First-principles data

With r2SCAN+U, we obtain for monoclinic Na₂CrCl₄ [P2₁/c] a G of 12.7 GPa, a modulus of elasticity in tension of 32.9 GPa, a ν of 0.30, a mass per unit volume of 2.52 g/cm^3, a bulk modulus B of 26.5 GPa and a universal anisotropy index A^U of 0.45.
With LDA, we obtain for ZnCN2 [R-3m] a bulk modulus B0 of 128 GPa.
Calculations on UNiGa5 [P4/mmm] with r2SCAN yield a V/N of 17.3 A^3/atom. When it is measured, the volume is 17.32 Å³/atom (diffraction).
Calculations on the (0001) facet of trigonal Pd₂SnSe₃ [P-3m1] (thickness t = 5.0 Å) with r2SCAN+SOC yield a work function of 4.37 eV.
Calculations on orthorhombic CsErZnTe₃ [Cmcm] with r2SCAN+rVV10 yield a phonon free energy Fph(50 K) of 16 meV per atom, a phonon free energy Fph(100 K) of 8 meV per atom, a phonon free energy Fph(200 K) of -24 meV per atom, a phonon free energy Fph(298 K) of -68 meV per atom, a phonon free energy Fph(600 K) of -246 meV per atom and a phonon free energy Fph(1000 K) of -543 meV per atom.
Calculations on LaMg4Ni [Pmma] with r2SCAN yield an ε′(633 nm) of -10 and an absorptive part ε2 of the complex permittivity for 633 nm light of 18.
With r2SCAN, we obtain for trigonal Pd₂CuZn₃ [P-3m1] a V/N of 13.5 A^3/atom.
Calculations on tetragonal CdZnSe₂ [I-42d] with r2SCAN+rVV10 yield a mass-specific isochoric heat capacity at 298 K of 0.284 J/(g K).